* Br4Cs2I2Sn (space group P42/mnm): HSE06 theoretical direct band gap 1.59 eV [measured: Br4Cs2I2Sn (alloy, Fm-3m): optical gap 1.63 eV (film, UV-vis-NIR absorption edge)]
* Mg2CdP2 (space group P-3m1): HSE06 theoretical direct band gap 2.00 eV
* zinc-blende AlP: r2SCAN+rVV10 theoretical direct band gap 3.92 eV [measured: smallest direct gap 3.6 eV (298 K, at zone centre)]
* F8IrPd (space group Imm2): PBE theoretical direct band gap 0.20 eV
* AsMn5Te8 (space group P3m1): HSE06 theoretical direct band gap 0.95 eV
* CsI3Yb (space group Pnma): PBE theoretical direct band gap 0.86 eV
* O6SSb2 (space group C2): HSE06 theoretical direct band gap 5.34 eV
* CoLa2MgO6 (space group P21/c): r2SCAN+U theoretical direct band gap 1.87 eV
* AgCl4Cs2 (space group P4/mmm): HSEsol theoretical direct band gap 1.72 eV, ρ 3.27 g cm⁻³, ΔE vs. competing phases 9 meV atom⁻¹
* AgFeCl6 (space group P-1): r2SCAN+rVV10 theoretical direct band gap 0.62 eV
* Mg4O5V (space group I4/m): r2SCAN theoretical direct band gap 2.04 eV
* Au2CsCuS2 (space group C2/m): HSE06 theoretical direct band gap 2.53 eV
* CeThO4 (space group I41/amd): HSE06 theoretical direct band gap 3.52 eV
* Cs2KSb (space group F-43m): HSEsol theoretical direct band gap 1.78 eV, ρ 4.15 g cm⁻³, ΔE vs. competing phases 22 meV atom⁻¹
* Be3B2O3N2 (space group Pmn21): PBE theoretical direct band gap 4.72 eV
* Sn2TeCl2 (space group P-3m1): HSE06 theoretical direct band gap 1.86 eV
* KZn2ScS4 (space group P-3m1): HSE06 theoretical direct band gap 3.47 eV
* NaPSn (space group P63mc): HSE06 theoretical direct band gap 1.73 eV
* NaScO2 (space group Fd-3m): r2SCAN theoretical direct band gap 4.13 eV
* beta-O3Sb2: PBE theoretical direct band gap 2.31 eV [measured: optical gap 3.32 eV (taking the transition as direct, at an unstated temperature, by diffuse reflectance, on a powder)]
* AsBi3Cs4Sn2 (space group Cm): HSE06 theoretical direct band gap 1.16 eV
* Na4OI2 (space group I4/mmm): HSE06 theoretical direct band gap 3.64 eV, ρ 3.45 g cm⁻³, ΔE vs. competing phases -8 meV atom⁻¹
* Sr2CoSbO6 (space group R-3), no spin: r2SCAN theoretical direct band gap 0.75 eV
* Ba2S4SeV (space group P-1): HSE06 theoretical direct band gap 2.06 eV
* Ba2ErSbO6 (space group Fm-3m): HSE06 (remark: 4f levels left out) theoretical direct band gap 5.81 eV
* F6MnSn2 (space group Fmm2): r2SCAN+rVV10 theoretical direct band gap 3.59 eV
* AsCs2K (space group P63/mmc): HSE06 theoretical direct band gap 0.88 eV
* K3LuO6 (space group Cm): HSE06 theoretical direct band gap 4.59 eV, ρ 3.66 g cm⁻³